Simulation summary

At the DFT-LDA level, YbCo<sub>2</sub>Ga<sub>2</sub> (I4/mmm) ((001) in-plane biaxial strain of -3%, no out-of-plane cell relaxation) shows a density of states N(E) averaged over approximately E<sub>F</sub> ± 0.2 eV of 0.604 states/eV per atom, an elastic strain energy of 19.93 meV atom⁻¹ and a mean biaxial stress (tension positive) of -7.522 GPa. According to MS0, MgZrRu<sub>4</sub> (F-43m) has a density of states N(E) averaged over approximately E<sub>F</sub> ± 0.2 eV of 1.009 states/eV per atom. At the r2SCAN meta-GGA level, A15 Mo<sub>3</sub>Ge (Pm-3n) (remark: doubtful) shows a density of states N(E) averaged over approximately E<sub>F</sub> ± 0.2 eV of 0.441 states/eV per atom. According to vdW-DF3-opt2, Ti<sub>2</sub>WIn (P4/mmm) has a density of states N(E) averaged over approximately E<sub>F</sub> ± 0.2 eV of 0.676 states/eV per atom and a Fermi-surface average of v<sub>F</sub> of 3.315 10⁵ m/s. According to DFT-LDA, Fe<sub>3</sub>Ge (Pm-3m) (under biaxial strain of +3% in the (001) plane) has a density of states N(E) averaged over approximately E<sub>F</sub> ± 0.2 eV of 0.935 states/eV per atom, a Fermi-surface average of v<sub>F</sub> of 2.174 10⁵ m/s, a spin polarization P close to the Fermi level of -62.17 % and a maximum local spin moment of 2.273 μB. In experiments on unstrained Fe3Ge (Pm-3m), the ordered moment is 2.2 μB (for Fe, by magnetisation measurements). According to r2SCAN meta-GGA, TiO (F-43m) has a density of states N(E) averaged over approximately E<sub>F</sub> ± 0.2 eV of 0.958 states/eV per atom, a Fermi-surface average of v<sub>F</sub> of 2.898 10⁵ m/s, a spin polarization P close to the Fermi level of 42.83 %, a maximum local spin moment of 0.289 μB and a ΔE (vs. P-62m phase) of 452.9 meV atom⁻¹. According to r2SCAN meta-GGA, Rb<sub>2</sub>N<sub>2</sub>F (C2/m) (using the K<sub>2</sub>N<sub>2</sub>F cell parameters) has a density of states N(E) averaged over approximately E<sub>F</sub> ± 0.2 eV of 0.403 states/eV per atom. At the MS-B86bl level, PdIn8 (I4/mmm) (remark: doubtful) shows a density of states N(E) averaged over approximately E<sub>F</sub> ± 0.2 eV of 0.453 states/eV per atom. At the PBEsol+SOC level, GdFe<sub>2</sub>Si<sub>2</sub> (I4/mmm) (using the LaFe<sub>2</sub>Si<sub>2</sub> cell parameters) shows a density of states N(E) averaged over approximately E<sub>F</sub> ± 0.2 eV of 0.954 states/eV per atom, a maximum local spin moment of 6.771 μB and a magnitude of the largest atomic orbital magnetic moment of 0.028 μB. At the r2SCAN meta-GGA level, Ag<sub>4</sub>CaAs<sub>2</sub> (R-3m) shows a density of states N(E) averaged over approximately E<sub>F</sub> ± 0.2 eV of 0.090 states/eV per atom. At the TASK level, LiUFe<sub>4</sub>As<sub>4</sub> (Cmmm) (remark: doubtful) shows a density of states N(E) averaged over approximately E<sub>F</sub> ± 0.2 eV of 0.654 states/eV per atom, a spin polarization P close to the Fermi level of -54.01 % and a maximum local spin moment of 2.519 μB. According to DFT (PBEsol), LaCr<sub>2</sub>Si<sub>2</sub>C (P4/mmm) (-1% uniaxial strain parallel to [001]) has a density of states N(E) averaged over approximately E<sub>F</sub> ± 0.2 eV of 0.693 states/eV per atom, an elastic strain energy of 1.188 meV atom⁻¹ and a σ (uniaxial, tension positive) of -2.761 GPa. According to r2SCAN meta-GGA, B19 VPt (+1.6% strain along [010], no Poisson relaxation) has a density of states N(E) averaged over approximately E<sub>F</sub> ± 0.2 eV of 0.985 states/eV per atom, a Fermi-surface average of v<sub>F</sub> of 3.185 10⁵ m/s, an elastic strain energy of 5.720 meV atom⁻¹ and a σ (uniaxial, tension positive) of 8.020 GPa. At the DFT-LDA level, HfZr<sub>2</sub>Pt<sub>3</sub>Zn<sub>3</sub> (Amm2) shows a density of states N(E) averaged over approximately E<sub>F</sub> ± 0.2 eV of 0.629 states/eV per atom. At the rev-vdW-DF2 level, Rh<sub>3</sub>Ga (Pmmn) shows a density of states N(E) averaged over approximately E<sub>F</sub> ± 0.2 eV of 0.917 states/eV per atom. According to HSE06 hybrid DFT, Ru<sub>4</sub>NiAl<sub>5</sub> (C2/m) has a density of states N(E) averaged over approximately E<sub>F</sub> ± 0.2 eV of 0.237 states/eV per atom. According to WC, Zr<sub>6</sub>PtPd (Pm-3) has a density of states N(E) averaged over approximately E<sub>F</sub> ± 0.2 eV of 1.207 states/eV per atom. According to MVS, ordered GaAs<sub>0.4</sub>Sb<sub>0.6</sub> (R-3m) has a density of states N(E) averaged over approximately E<sub>F</sub> ± 0.2 eV of 0.421 states/eV per atom. According to HISS, W<sub>7</sub>Ir (C2/m) has a density of states N(E) averaged over approximately E<sub>F</sub> ± 0.2 eV of 0.512 states/eV per atom. At the HSE12s level, Mg<sub>6</sub>Y<sub>2</sub>Zr (P6/mmm) shows a density of states N(E) averaged over approximately E<sub>F</sub> ± 0.2 eV of 0.756 states/eV per atom. At the DFT (PBEsol) level, Ni<sub>2</sub>AuSn (Fm-3m) shows a density of states N(E) averaged over approximately E<sub>F</sub> ± 0.2 eV of 0.524 states/eV per atom, a Fermi-surface average of v<sub>F</sub> of 6.692 10⁵ m/s, a Voigt–Reuss–Hill shear modulus of 30.96 GPa, a VRH Young's modulus of 87.67 GPa, an elastic modulus C<sub>11</sub> of 181.8 GPa and an elastic modulus C<sub>12</sub> of 169.3 GPa. At the HISS level, the (1 0 0) surface of Ir<sub>8</sub>Rh (I4/mmm) (8.1 Å slab) shows a density of states N(E) averaged over approximately E<sub>F</sub> ± 0.2 eV of 0.838 states/eV per atom. At the r2SCAN meta-GGA level, Ni<sub>4</sub>Ru<sub>3</sub>Al (Pmmm) (under biaxial strain of +0.75% in the (001) plane) shows a density of states N(E) averaged over approximately E<sub>F</sub> ± 0.2 eV of 1.137 states/eV per atom, an elastic strain energy of 1.237 meV atom⁻¹ and a mean biaxial stress (tension positive) of 2.108 GPa. According to HSE06 hybrid DFT, PbHg<sub>4</sub>S<sub>3</sub>Se<sub>2</sub> (C2/m) has a density of states N(E) averaged over approximately E<sub>F</sub> ± 0.2 eV of 0.053 states/eV per atom. According to DFT (PBEsol), Zr<sub>2</sub>CuAl (Pmmm) has a density of states N(E) averaged over approximately E<sub>F</sub> ± 0.2 eV of 0.782 states/eV per atom, a Fermi-surface average of v<sub>F</sub> of 4.180 10⁵ m/s, a Voigt–Reuss–Hill shear modulus of 45.89 GPa, a VRH Young's modulus of 121.6 GPa, an intraband plasma frequency ω<sub>p</sub> (isotropic average) of 5.111 eV and a bulk resistivity × MFP, directional mean of 9.568 10⁻¹⁶ Ω m². According to BEEF-vdW, NiAs-type SnCu (P6<sub>3</sub>/mmc) has a density of states N(E) averaged over approximately E<sub>F</sub> ± 0.2 eV of 0.349 states/eV per atom and a Fermi-surface average of v<sub>F</sub> of 11.50 10⁵ m/s. At the r²SCAN+rVV10 level, PtIrAl<sub>2</sub> (I-4m2) shows a density of states N(E) averaged over approximately E<sub>F</sub> ± 0.2 eV of 0.415 states/eV per atom, a Fermi-surface average of v<sub>F</sub> of 5.503 10⁵ m/s, an intraband plasma frequency ω<sub>p</sub> (isotropic average) of 5.436 eV, an in-plane Drude plasma frequency of 5.668 eV, a Drude plasma frequency for light polarized along c of 4.938 eV and a bulk resistivity × MFP, directional mean of 11.17 10⁻¹⁶ Ω m². At the AM05 level, MnIr<sub>2</sub>Al<sub>3</sub> (P4/mmm) shows a density of states N(E) averaged over approximately E<sub>F</sub> ± 0.2 eV of 0.453 states/eV per atom, a spin polarization P close to the Fermi level of -72.76 % and a maximum local spin moment of 1.587 μB. At the MS1 level, Zr<sub>2</sub>NiSi<sub>2</sub> (Immm) (using the Zr<sub>2</sub>PdSi<sub>2</sub> cell parameters) shows a density of states N(E) averaged over approximately E<sub>F</sub> ± 0.2 eV of 0.749 states/eV per atom. According to r2SCAN meta-GGA, TiAl<sub>2</sub>Si (Cmcm) has a density of states N(E) averaged over approximately E<sub>F</sub> ± 0.2 eV of 0.289 states/eV per atom. At the HSE06 hybrid DFT level, HfRu<sub>2</sub>P<sub>2</sub> (I4/mmm) shows a density of states N(E) averaged over approximately E<sub>F</sub> ± 0.2 eV of 0.261 states/eV per atom. At the r²SCAN+SOC level, Sc<sub>5</sub>Ag<sub>4</sub>Cd (P4/mmm) (remark: doubtful: the average over energy may be far from the value at the Fermi level itself, and can even change the other way) shows a density of states N(E) averaged over approximately E<sub>F</sub> ± 0.2 eV of 0.757 states/eV per atom.